Computed values

When CaRhRuO6 in P-31c is calculated with HSE, the calculated least direct gap is 1.28 eV.
We ran r2SCAN+rVV10 on Tl5Se2Br in I4/mcm and found that its calculated least direct gap is 0.41 eV and its calculated band gap with spin-orbit coupling is 0.27 eV.
When BiAgSeF₂ in Cmcm is calculated with HSE, the calculated least direct gap is 2.99 eV, the calculated band gap with spin-orbit coupling is 2.39 eV and the calculated least direct gap with spin-orbit coupling is 2.74 eV.
We ran HSE on CoPbCaF₆ in P3̄1c and found that its calculated least direct gap is 5.19 eV and its calculated band gap with spin-orbit coupling is 5.02 eV.
When PtIn8O8 in Fm-3m is calculated with HSE, the calculated least direct gap is 1.76 eV, the calculated band gap with spin-orbit coupling is 1.66 eV and the calculated least direct gap with spin-orbit coupling is 1.66 eV.
We ran HSE on Ga₂MnBr₂Cl₆ in C2/m and found that its calculated least direct gap is 4.76 eV.
When K2RuF8 in C2/m is calculated with HSE, the calculated least direct gap is 3.56 eV.
When Np₂Th₂N₇ in Fd3̄m is calculated with HSE, the calculated least direct gap is 1.80 eV.
When beta′-MoO3 in P21/c is calculated with HSE, the calculated least direct gap is 2.83 eV and the calculated band gap with spin-orbit coupling is 2.82 eV. In experiments on MoO3 (Pnma), the optical gap is 3.05 eV (approximate). In experiments on MoO3 (orthorhombic alpha-MoO3, Pnma), the smallest direct gap is 3.2 eV (nanostructure, diffuse reflectance spectroscopy).
When ZnCuBa₂Sb₂F₁₄ in C2/c is calculated with r²SCAN, the calculated least direct gap is 2.21 eV and the calculated band gap with spin-orbit coupling is 2.20 eV.
We ran HSE on Ca3Mo2O7 in Cmc21 and found that its calculated least direct gap is 1.69 eV, its density is 4.67 g/cm³ and its energy above competing phases is 34 meV/atom.
We ran r2SCAN+rVV10 on Sn₃CaI₈ in R3̄m and found that its calculated least direct gap is 2.09 eV and its calculated band gap with spin-orbit coupling is 1.89 eV.